We ran DFT-PBEsol on TlSb2Se [P-1] and found that its mean atomic volume is 30.6 Å³/atom.

When Sn6Ti10Sb [P-31m] is calculated with DFT-r2SCAN, the mean atomic volume is 19.1 Å³/atom.

In the lab, CO2 (Pa-3) shows a volume of 14.82 Å³/atom (150 K, diffraction). When CO2 [Pbcn] is calculated with HSE06+D3 (remark: doubtful: two programs disagree under rVV10), the mean atomic volume is 15.6 Å³/atom.

We ran BEEF-vdW on rhombohedral CsGeCl3 [R3m] and found that its mean atomic volume is 35.5 Å³/atom.

We ran DFT-r2SCAN on La2IrSn2 [C2/m] and found that its mean atomic volume is 27.3 Å³/atom.

When VPtGe [P21/m] is calculated with DFT-PBEsol, the mean atomic volume is 14.2 Å³/atom.

When EuGe2P2 [R-3m] is calculated with rev-vdW-DF2, the mean atomic volume is 21.4 Å³/atom.

When C16H12NiO12 (P-1) is measured, the volume is 9.52 Å³/atom (298 K, diffraction). When C16H12NiO12 [P-1] is calculated with r2SCAN+rVV10, the mean atomic volume is 8.9 Å³/atom.

When Fe4Pt5Ag [P4/mmm] is calculated with DFT-r2SCAN, the mean atomic volume is 14.4 Å³/atom.

We ran DFT-r2SCAN on TaNbC [Pmc21] and found that its mean atomic volume is 13.9 Å³/atom.

We ran r2SCAN+U on PuFeCsCl6 [C2] and found that its mean atomic volume is 35.0 Å³/atom.

When IrAsO4 [I41md] is calculated with DFT-PBEsol, the mean atomic volume is 10.4 Å³/atom.

When CdMgSSe [R3m] (+1.5% uniaxial strain parallel to [0001]) is calculated with DFT-r2SCAN, the mean atomic volume is 25.9 Å³/atom.

When BiAgS [P1] is calculated with r2SCAN+D3(BJ)-ATM, the mean atomic volume is 25.8 Å³/atom.

We ran DFT-r2SCAN on CsRb2IrO4 [I-4m2] and found that its mean atomic volume is 21.0 Å³/atom.

We ran DFT-r2SCAN on Ta3Ti3Sb2 [R32] and found that its mean atomic volume is 17.9 Å³/atom.

We ran DFT-r2SCAN on Zn8Cu5Mn [C2] and found that its mean atomic volume is 13.5 Å³/atom.

When In3ScS6 [I4_1/amd] (spin-paired calculation) is calculated with r2SCAN+rVV10, the mean atomic volume is 23.4 Å³/atom.

When CdCu4Sc [F-43m] (-2.4% equibiaxial strain in (110)) is calculated with DFT-r2SCAN, the mean atomic volume is 13.8 Å³/atom.

We ran DFT-r2SCAN on TiRh4ZnCdAl [P4mm] (+2% uniaxial strain along [001]) and found that its mean atomic volume is 14.4 Å³/atom.

We ran DFT-HSE06 on Hg7S5Te2 [R3m] and found that its mean atomic volume is 28.5 Å³/atom.

We ran DFT-r2SCAN on Ni3Zn [C2/m] and found that its mean atomic volume is 11.0 Å³/atom.

We ran BEEF-vdW on CS2 [Pnma] and found that its mean atomic volume is 31.8 Å³/atom.

When CuBiAg2Se4 [I-4] is calculated with DFT-PBEsol, the mean atomic volume is 25.7 Å³/atom.

We ran DFT-r2SCAN on Cu2NiSr [R3m] and found that its mean atomic volume is 19.0 Å³/atom.

We ran MACE-MPA-0+D3(BJ) (machine-learned potential) on Ta2NaCsO6 [Fm-3m] and found that its mean atomic volume is 13.3 Å³/atom.

When Sn4C2TeSe [P-6m2] (at 6 GPa) is calculated with HISS, the mean atomic volume is 18.6 Å³/atom.

When NiCuMo2 [Pmm2] is calculated with OFR2, the mean atomic volume is 13.1 Å³/atom.

When Ni3InBi [Pnma] is calculated with DFT-HSE06, the mean atomic volume is 15.6 Å³/atom.

When VHfAlO6 [P2/c] is calculated with DFT-r2SCAN, the mean atomic volume is 9.9 Å³/atom.

We ran r2SCAN+U on Ni2CdO4 [I4_1/amd] and found that its mean atomic volume is 11.0 Å³/atom.

We ran r2SCAN+rVV10 on FeMnNiTe3 [P2_1/m] and found that its mean atomic volume is 23.2 Å³/atom.